Computed values

formula & symmetry & method & result & observed \\
\hline
ScCl3 & R-3 & HSE06 & V/N 30.5 Å³/atom & volume = 26.11 Å³/atom (293 K, diffraction) \\
rhombohedral CsH$_{2}$KPd & R3m & PET-OMat-S (machine-learned potential) & heat of formation -0.25 eV/atom & - \\